Simulation summary

crystal, space group, case, experiment, method, bulk modulus K [GPa]
CaSiTeO6, P-31c, -, -, r2SCAN, 130
Sc2CoAl8, No. 123, -, -, r2SCAN, 103
Te2P2S, No. 166, -, -, rVV10, 40
Pb3P4, No. 215, -, -, PBEsol, 18
B2 ZrPt, -, -, -, r2SCAN, 178
MgSi16O32, P2/m, -, -, r2SCAN, 20
YOsGe, Pnma, -, -, r2SCAN, 147
NaTi4W18Bi4, No. 123, -, -, r2SCAN, 99
Mg3NpN4, No. 139, -, -, r2SCAN, 163
SrAlSbO5, No. 15, -, -, r2SCAN, 127
MnFePt2, P4/mmm, -, -, r2SCAN, 196
Sc12Co6Sn, Im-3, -, -, r2SCAN, 78
Sr2CaAu3Si6, No. 12, -, -, r2SCAN, 76
CoCu2Al3, No. 123, -, -, r2SCAN, 150
UO2, Fm-3m, -, "bulk modulus 212 GPa (cubic, polycrystal, 293 K)", vdW-DF3-opt2, 213
TiSi5O12, No. 5, -, -, r2SCAN, 31
CoIr6Al, P4/mmm, -, -, r2SCAN, 311
Pd2Au2Zn, No. 139, -, -, PET-OMat-S (machine-learned potential), 141
Y3GaSe2, No. 12, -, -, r2SCAN, 68
CaPbTeO6, No. 149, in the SrPbTeO6 lattice, -, PBEsol, 62
PdSO4 (palladium sulfate), No. 84, -, -, r2SCAN, 34
CaLa2Sn9, P4/mmm, -, -, r2SCAN, 56
gibbsite aluminum hydroxide, No. 14, -, Al(OH)3 (phase not stated): bulk modulus 49 GPa, r2SCAN+rVV10, 64
YGaTeO6, No. 163, -, -, r2SCAN, 161
Hf2Mn3Al, No. 166, -, -, r2SCAN, 97
YSiF7, No. 4, -, -, r2SCAN, 73
ZnBeTe2, R3m, -, -, r2SCAN, 54
CsRbHfCl6, F-43m, -, -, MACE-MPA-0 (machine-learned potential), 9
La2ZnPtO6, No. 148, -, -, r2SCAN, 170
Ba3Nb2Mo2O12, I-42d, -, -, PBEsol, 196
CsCl-type cobalt monosilicide, No. 221, -, CoSi (P213): bulk modulus 207 GPa, r2SCAN, 216
cubic CaTiO3, Pm-3m, -, "CaTiO3 (orthorhombic perovskite, Pnma): bulk modulus 181 GPa (300 K, high-pressure XRD equation of state)", r2SCAN, 195